Calculated properties

Hf2TiCN2 in #164 by DFT-LDA → V/N 11 Å3/atom
BaCO3 in R3m, +4.5% uniaxial strain along [0001] by GGA-PBE → V/N 16 Å3/atom [experiment: unstrained BaCO3 (Pnma): volume 15.19 Å³/atom (diffraction)]
LiRe2Rh3 in #187 by r2SCAN meta-GGA → V/N 14 Å3/atom
δ′-NbN, (0001)-plane biaxial strain: -2.4% by GGA-PBEsol → V/N 10 Å3/atom [experiment: unstrained NbN (P63/mmc): volume 10.55 Å³/atom (diffraction)]
Au5Ag3Sn8 in #164 by PET-OMat-S (machine-learned potential) → V/N 24 Å3/atom
zinc-blende InP in F-43m, +3% uniaxial strain along [001] by Vashishta (force field) → V/N 25 Å3/atom [experiment: unstrained InP (F-43m): volume 25.27 Å³/atom (diffraction)]
wurtzite AlN in P63mc, +0.75% uniaxial strain along [11-20] by PET-MAD-S 1.6 (machine-learned potential) → V/N 10 Å3/atom [experiment: unstrained AlN (P63mc): volume 10.43 Å³/atom (diffraction)]
orthorhombic perovskite NdVO3 by r2SCAN+U → V/N 12 Å3/atom [experiment: NdVO3 (Pm-3m): volume 11.77 Å³/atom (diffraction)]